Computed values

[r2SCAN] FSSm(1 0 0) surface in P4/nmm, FSSm-terminated, with FSSm beneath: surface energy σ = 0.96 J m⁻²
[r2SCAN] AgAl3Sc12 in P4/mmm: mean Sc Bader volume = 15.9 Å^3, mean Ag Bader volume = 37.2 Å^3, mean Al Bader volume = 36.7 Å^3
[r2SCAN] BiO6PbSb in P-31c: splitting of the top two valence bands = 0.90 eV
[r²SCAN with spin–orbit coupling] BiHO6Se2 in Cmc2_1, electrons: Seebeck coefficient α for a doping density of 1e+18/cm³ at 900 K = -691 uV/K, Seebeck coefficient α for a doping density of 1e+19/cm³ at 900 K = -492 uV/K, Seebeck coefficient α for a doping density of 1e+20/cm³ at 900 K = -297 uV/K, Seebeck coefficient α for a doping density of 1e+21/cm³ at 900 K = -119 uV/K
[r²SCAN+D3(BJ)] ordered Mg0.75Cd0.25O in Pmmm, +1.5% uniaxial strain along [100]: lowest q = 0 optical phonon frequency ν_opt (minus sign if imaginary) = 117.2 cm-1, orientationally averaged electronic relative permittivity εr,∞ = 3.564, n_avg (long-wavelength limit, mean over directions) = 1.888
[r2SCAN] CHfSZr in P-3m1: ωp = 3.24 eV, rms electron group velocity at EF = 6.22 ×10⁵ m/s, figure of merit ρ0λ = 30.9 ×10⁻¹⁶ Ω m², minimum plasma energy ħω_p = 2.39 eV, maximum plasma energy ħω_p = 3.59 eV, best-axis ρλ = 25.6 ×10⁻¹⁶ Ω m²
[HISS] YCuP, (11-20) film, about 8 Å thick (on the ordered crystal's own axes): calculated energy gap = 0.00 eV
[r2SCAN] L12 CoNi3 in Pm-3m: absorption cross section per unit volume of a small sphere in water from 400 to 700 nm = 13 μm²/μm³, absorption cross section per unit volume of a small sphere in water from 700 to 1350 nm = 3.2 μm²/μm³
[G0W0+BSE] InO8RbW2 in P-3m1: lowest direct exciton binding energy = 2.372 eV, spectral position of the lowest-energy bright exciton = 4.675 eV, index of refraction n at a wavelength of 589 nm accounting for electron-hole attraction = 1.744
[LDA] AgAlLiSc in F-43m: lowest q = 0 optical phonon frequency ν_opt (minus sign if imaginary) = 190.2 cm-1
[HSE06 with spin-orbit coupling] SSb2 in R-3m: calculated energy gap = 0.00 eV
[HSE06+D3(BJ)] Bi3F4Se4Y in P3m1: hole effective mass (harmonic mean over directions) = 1.010 mₑ, G_VRH = 22.99 GPa, E_VRH = 58.24 GPa, C11 = 127.2 GPa, C12 = 55.26 GPa, C13 = 24.32 GPa
[r²SCAN+rVV10] PdC6N2H18Cl2 in C2/m: hole effective mass along [010] = 8.2 mₑ, hole effective mass at 3° from the normal to the bc plane = 39 mₑ
[r²SCAN+D3(BJ)] C10H6O6 in C2/c (remark: doubtful): hole effective mass (harmonic mean over directions) = 3.421 mₑ
[HSE06+D3(BJ)] C5H5Cl3Ti in P21/m, at 1 GPa: calculated energy gap = 3.77 eV
[r²SCAN+rVV10 shifted to the HSE06 gap] C15H12N4O in P-1: refractive index extrapolated to infinite wavelength = 1.89, ε∞ = 3.57, refractive index n (λ = 589 nm) = 1.97, optical birefringence (λ → ∞) = 0.526, birefringence Δn at 589 nm = 0.618, constringence = 14
[r2SCAN] Nb5GaSi2 in I4/mcm: Fermi-level density of states = 0.28 per eV per atom
[PBEsol] Br6Cs2PbSn in P4/m: calculated energy gap = 0.97 eV
[r²SCAN+U shifted to the HSE06 gap] BaMo(PO4)2 in P-3: calculated onset energy in excess of the band gap Eg = 0.20 eV, direct absorption edge (α = 10 μm⁻¹) = 3.53 eV, direct absorption coefficient at 589 nm = 0.00 per μm, ideal solar cell efficiency η (thickness L = 0.5 μm, direct absorption) = 10.0 %
[r2SCAN] K2Pu3O8(TeO3)2 in P-1: volume per atom = 16.9 Å³/atom
[r²SCAN+rVV10] C9H18ClN in P2_1: modulus of the chlorine nuclear quadrupole coupling e²Qq/h = 6.17 MHz, highest NQR transition frequency for Cl = 3.11 MHz
[r2SCAN] Ru3Ta2Y in P4/mmm: incompressibility = 186 GPa
[r2SCAN] GeNaO5RbTi in Cmme: shear modulus = 35 GPa, Young's modulus = 93 GPa
[r2SCAN] O4PY in Cmcm: electron DOS effective mass = 11 mₑ, effective DOS Nc (T = 300 K) = 8.7e+20 per cm³, energy separation between the two lowest conduction bands = 0.00 eV, mh = 2.8 mₑ, mdh* = 4.1 mₑ, NV (300 K) = 2.1e+20 per cm³
[r²SCAN+rVV10] trigonal Se(10-10)/tetragonal AlGaAs2(100) [zincblende (110)]: work of separation W_sep = 0.72 J m⁻², shortest distance across the interface = 2.35 Å, interface dipole barrier = 0.10 eV
[r2SCAN] Al5InTi6 in Immm: elastic tensor component C11 = 181 GPa, elastic tensor component C12 = 73.3 GPa, elastic tensor component C13 = 87.9 GPa, elastic tensor component C22 = 178 GPa, elastic tensor component C23 = 69.6 GPa, elastic tensor component C33 = 176 GPa
[r2SCAN] RhPt5In2 in Pbam: imaginary dielectric function ε2 (interband only) at 3 eV = 14, imaginary dielectric function ε2 (interband only) at 5 eV = 6.5
[r2SCAN] spinel Al2HgS4: volume per atom = 19.6 Å³/atom [expt.: Al2HgS4 (I-4): volume 22.07 Å³/atom (diffraction)]
[CAM-B3LYP] ordered Ga0.6Al0.4Sb in C2: calculated energy gap = 3.48 eV [expt.: Ga0.6Al0.4Sb (alloy, F-43m): band gap 1.16 eV (300 K, cast ingot, p-type 8.6e17 to 2.8e18 cm-3, optical)]
[r²SCAN+U] Rb2GeVF6 in Fm-3m: magnetic moment per atom = 0.30 μ_B/atom
[r²SCAN+rVV10] cubic YPt3(110)/orthorhombic Bi2S3(100) (remark: this method failed a lab check: work of separation): work of separation W_sep = 1.84 J m⁻²
[r²SCAN+rVV10] GaSb3Sr3 in Cmce: energy above the hull (EAH) = 5 meV/atom, E_coh = 3.52 eV/atom, ρ = 4.90 g/cm3, energy of formation including the spin-orbit interaction = -1.061 eV/atom [expt.: GaSb3Sr3 (monoclinic, P21/c): density 4.92 g/cm³ (from X-ray cell)]